DFT results

At the SevenNet-0 (machine-learned potential) level, V$_3$Pd$_6$ZnCd$_2$ intermetallic (Cmmm, No. 65) (remark: doubtful: it relaxed to a cell whose proportions differ from the given one's by over 8%) shows a volume of 15.6 A^3/atom.
According to DFT-r2SCAN, Ba2V3O9 (P21) has a volume of 14.9 A^3/atom. Experimentally, it has a volume of 14.70 Å³/atom (diffraction).
At the DFT-PBEsol level, TiTaMnNi (F-43m) (-1% biaxial strain in the (001) plane) shows a volume of 13.4 A^3/atom.
At the DFT-PBEsol level, NiPtBi3 (P21/m) (-0.75% uniaxial strain along [001]) shows a volume of 22.8 A^3/atom.